| compound | symmetry | measured | theory | remark | ΔEf [eV per atom] |
|---|---|---|---|---|---|
| La2RhZn5 | Cmcm | - | r2SCAN meta-GGA | - | -0.44 |
| Cs3Cr2Br7 | I4/mmm | - | r2SCAN+U+rVV10 | - | -1.54 |
| Sr3Al2As3P | C2 | - | GGA-PBEsol | - | -0.99 |
| CdSnZn2O4 | P2/m | - | GGA-PBEsol | - | -1.08 |
| Rb2K2OCl2 | I4/mmm | - | r2SCAN+rVV10 | - | -1.80 |
| VWIn | P3m1 | - | r2SCAN meta-GGA | - | 0.22 |
| ScCoAl | Cmcm | - | r2SCAN meta-GGA | - | -0.46 |
| Gd2WO6 | P212121 | Gd2WO6 (C2/c): formation enthalpy = -2824 kJ/mol | r2SCAN meta-GGA | - | -3.24 |
| Na3InSb2 | P2_1/c | - | SevenNet-l3i5 (machine-learned potential) | - | -0.40 |
| KLiHgS2 | I-4m2 | - | r2SCAN meta-GGA | - | -1.00 |
| Ta6AgAu3 | Amm2 | - | r2SCAN+SOC | - | -0.11 |
| Zn2Cd3S3Se2 | R3m | - | AM05 | doubtful: it includes the strain energy of another functional's geometry | -0.58 |
| cotunnite-type CaH2 | Pnma | formation enthalpy = -45.1 kcal/mol (orthorhombic, C29 type) | PET-OMat (a learned potential that was trained on PBE), at its own relaxed structure and not DFT's | - | -0.55 |
| CeIr2 | Fd-3m | - | MACE-MPA-0 (a learned potential that was trained on PBE), at its own relaxed structure and not DFT's | - | -0.78 |
| MnZr2Se4 | C2/m | - | r2SCAN meta-GGA | - | -1.39 |
| Sc3Ni | Pnma | - | r2SCAN meta-GGA | - | -0.26 |
| Pd2MnAl | P4/mmm | - | r2SCAN meta-GGA | - | -0.71 |
| magnesium antimonate | P321 | MgSb2O6 (P42/mnm): formation enthalpy = -1733 kJ/mol (at 298 K, from the Gibbs energy and entropy) | r2SCAN+rVV10 | - | -2.00 |
| Zn2MnSiO4(OH)2 | P2_1/c | - | r2SCAN+U | - | -1.99 |
| Rh8Zn3Si5 | Pm | - | r2SCAN meta-GGA | - | -0.60 |
| Cs2TaNiS4 | Fddd | - | r2SCAN+rVV10 | - | -1.28 |
| Na2Au | I4/mcm | - | r2SCAN meta-GGA | - | -0.28 |
| ilmenite-type magnesium titanate | - | formation enthalpy = -1573 kJ/mol (geikielite, rhombohedral, 298 K) | MS2 | - | -3.09 |
| Ba6IrAg2 | P2_1/c | - | r2SCAN meta-GGA | - | -0.23 |